Task: estimate the PET-MAD-S 1.6 (machine-learned potential) result for Li5Br4F (space group R-3m) (remark: doubtful: the cell is unstable against strain in DFT).
Answer: elastic stiffness coefficient c11 8.05 GPa, elastic stiffness coefficient c12 75.06 GPa, elastic stiffness coefficient c13 16.86 GPa, elastic stiffness coefficient c33 54.94 GPa and elastic stiffness coefficient c44 14.17 GPa

Q: What does r2SCAN+U give for CoGaAlO4 (space group P4122) (calculated at 300 K)?
A: The phonon frequency at 50% of cumulative κ_lat (grain size 100 nm) is 96 cm⁻¹ and the phonon frequency at 90% of cumulative κ_lat (grain size 100 nm) is 218 cm⁻¹.

Task: estimate the r2SCAN+rVV10 with HSE06 band edges result for the HfO2(111) (baddeleyite structure)/RuAl(110) interface.
Answer: electron injection barrier 2.03 eV

Q: What does r2SCAN+rVV10 give for monolayer SnSe2 contacted by Ta(110) (remark: the sheet didn't stay whole)?
A: The unrelaxed work of adhesion is 6.39 J/m^2, the vertical distance between the monolayer and the surface is 1.88 Å, the contact work function is 4.90 eV and the E_vac(with sheet) − E_vac(without sheet) is 0.741 eV.

Q: What does DFT-r2SCAN give for Ca3Ga4Ge2 (space group C2/m)?
A: The absorptive part ε2 of the interband dielectric function averaged from 800 to 2500 nm is 11.

Task: estimate the r2SCAN shifted to the HSE06 gap result for Na2LiMnH6 (space group Fm-3m).
Answer: long-wavelength refractive index 1.80, optical permittivity ε_opt 3.25, RI at 589 nm 1.84, νd 28, lowest photon energy with direct absorption coefficient α_dir ≥ 1 μm⁻¹ 3.65 eV and calculated blueshift of the absorption onset from the bandgap 0.91 eV

Q: What does DFT-r2SCAN give for Li2Sm2Ge3 (space group Cmcm)?
A: The CIELAB lightness is 75, the a* (CIELAB colour) is -2, the CIELAB b* is 3 and the C*ab is 3.

Task: estimate the DFT-r2SCAN result for Ba16Al31BO64 (space group P1).
Answer: calculated density 4.10 g cm⁻³, energy relative to competing phases 5 meV atom⁻¹ and cohesive energy 6.27 eV/atom

Task: estimate the r2SCAN with hybrid band edges result for the interface between a-Ta0.7Y0.3O1.6N0.4 and GaN (remark: a learned potential made the glass).
Answer: barrier height for holes going from the semiconductor to the insulator 0.338 eV

Q: What does r2SCAN with spin–orbit coupling give for electron carriers in LuSF (space group R-3m)?
A: The thermoelectric power (TEP) at 900 K with doping of 1e+18 per cubic centimetre is -681 μV K⁻¹, the thermoelectric power (TEP) at 900 K with doping of 1e+19 per cubic centimetre is -483 μV K⁻¹, the thermoelectric power (TEP) at 900 K with doping of 1e+20 per cubic centimetre is -288 μV K⁻¹ and the thermoelectric power (TEP) at 900 K with doping of 1e+21 per cubic centimetre is -119 μV K⁻¹.

Q: What does DFT-r2SCAN give for the (311) surface plane of Al8BiAs7 (space group F-43m)?
A: The specific surface energy is 0.98 J/m^2.

Q: What does DFT-r2SCAN give for V7Ge (space group Pm-3)?
A: The C11 is 317 GPa, the C12 is 133 GPa and the C44 is 92.1 GPa.

Task: estimate the r2SCAN+rVV10 and r2SCAN result for Sn3GeSe4 (space group Pm).
Answer: electron Fröhlich parameter αe 0.448, polaronic binding energy of a conduction electron 9.8 meV, polaronic electron mass 0.29 mₑ, hole–LO-phonon Fröhlich coupling αh 0.484, Eb (hole polaron) 11 meV and hole polaron effective mass 0.33 mₑ

Q: What does DFT-r2SCAN give for Mg6Pd10Cu (space group P-31m)?
A: The unscreened free-carrier plasma energy ħω_p is 4.91 eV, the smallest principal Drude plasma energy ħω_p is 4.69 eV, the Q_LSP (−ε′/ε″) at 633 nm is 0.52, the solar absorptance αs (opaque) is 34 %, the daylight transmission at 10 nm thickness is 33 % and the energy width ΔE of the hyperbolic window is 0.00 eV.

Q: What does DFT-r2SCAN give for Sc3Ni2Rh (space group P4/mmm)?
A: The K0 is 127 GPa.

Q: What does DFT-HSE06 give for HfTiN2 (space group P63/mmc) (temperature: 300, grain: 20) (remark: without scattering by electrons; metallic, and in good metals electrons carry most of the heat; the lattice part leaves out scattering by electrons, so may be too high)?
A: The largest principal value of the lattice thermal conductivity tensor at 300 K (HSE06, phonon BTE) is 45.93 W/(m K), the isotopically pure mean κL at 300 K (HSE06, BTE) is 41.89 W/(m K), the 300 K lattice thermal conductivity (LTC) along a from the Peierls–Boltzmann equation using HSE06 is 45.93 W/(m K), the κph,b (300 K, HSE06 BTE) is 45.93 W/(m K) and the lattice thermal cond. κ_latt ∥ c (T = 300 K, HSE06, Boltzmann eq.) is 25.73 W/(m K).

Task: estimate the DFT-r2SCAN result for CaLa4Y3S8 (space group R-3m).
Answer: interband contribution to ε2 at 3 eV 1.4 and interband contribution to ε2 at 5 eV 4.1

Q: What does DFT-r2SCAN give for Sr2Ag(BO3)2 (space group C2/m)?
A: The vibrational contribution to the free energy at 50 K is 82 meV atom⁻¹, the vibrational contribution to the free energy at 100 K is 80 meV atom⁻¹, the vibrational contribution to the free energy at 200 K is 69 meV atom⁻¹, the vibrational contribution to the free energy at 298 K is 51 meV atom⁻¹, the vibrational contribution to the free energy at 600 K is -38 meV atom⁻¹ and the vibrational contribution to the free energy at 1000 K is -208 meV atom⁻¹.

Q: What does DFT-PBEsol give for WPdCu (space group Cmcm)?
A: The θD from the mean sound velocity is 329.9 K.

Q: What does DFT-r2SCAN give for ScMgIn (space group P63/mmc)?
A: The Sc 3d projected DOS at the Fermi level (states/eV per Sc atom) is 0.39, the In 5s projected DOS at the Fermi level (states/eV per In atom) is 0.002 and the In 5p projected DOS at the Fermi level (states/eV per In atom) is 0.11.

Task: estimate the WC result for RbNaCdTe2 (space group I-4m2).
Answer: directionally averaged hole effective mass (harmonic mean) 0.289 mₑ

Q: What does DFT-r2SCAN give for Y2SnGe (space group P21/m)?
A: The product of resistivity and electron mean free path along the least favourable axis is 82.0 ×10⁻¹⁶ Ω m².

Q: What does DFT-r2SCAN give for a neutral vacant vanadium site (Va_V) in HfZrV4 (space group F-43m) (supercell size: 24 atoms)?
A: The DOS within ~0.4 eV of EF is 1.710 states/eV per atom.

Task: estimate the DFT-r2SCAN result for YAgAl (space group P-62m).
Answer: C11 125 GPa, C12 57.3 GPa, C13 67.8 GPa, C33 116 GPa and C44 54.6 GPa

Task: estimate the DFT-r2SCAN result for HfIr6Al5 (space group Immm).
Answer: real part of the relative permittivity at 633 nm 3.9 and dielectric loss factor ε″ at 633 nm wavelength 13

Q: What does DFT-r2SCAN give for YRhGe (space group Pnma)?
A: The Y-site Vzz is 3.40 ×10²¹ V/m², the Y quadrupolar asymmetry parameter ηQ is 0.81, the Rh-site Vzz is 5.08 ×10²¹ V/m², the Rh quadrupolar asymmetry parameter ηQ is 0.41, the Ge-site Vzz is 3.67 ×10²¹ V/m² and the Ge quadrupolar asymmetry parameter ηQ is 0.53.

Q: What does r2SCAN+rVV10 with HSE06 band edges give for cubic InP(110) with a cubic La2O3(110) overlayer?
A: The barrier height for holes going from the film to the substrate is -2.24 eV and the barrier height for electrons going from the substrate to the film is 1.28 eV.

Task: estimate the DFT-r2SCAN result for Cr3Si-type Mo3Os.
Answer: Mo–Mo nearest-neighbor distance 2.48 Å and Mo–Os nearest-neighbor distance 2.78 Å

Q: What does DFT-r2SCAN give for an YPd3/ZnS(110) Schottky junction?
A: The areal energy density of the interface is 0.07 J/m^2.

Task: estimate the DFT-r2SCAN result for FePt (space group Pmma).
Answer: volume dependence of the magnetic moment, ∂ln m/∂ln V 0.35 and bulk modulus B 211 GPa
Experiment gives FePt (L1_0 tetragonal, P4/mmm) a bulk modulus of 231 GPa (300 K, high-pressure synchrotron powder XRD).

Task: estimate the r2SCAN+rVV10 result for Pt(001) on LiYF4(101) (scheelite structure).
Answer: interface distance d_int 2.08 Å

Task: estimate the DFT-r2SCAN result for PbCu2O2 (space group C2/c).
Answer: bulk/shear modulus ratio 2.99, longitudinal elastic wave velocity (vl) 3.23 km s⁻¹, sound velocity vT (shear mode) 1.55 km s⁻¹, average sound velocity 1.75 km s⁻¹, Debye characteristic temperature 211 K and minimum phonon thermal conductivity 0.58 W/(m K)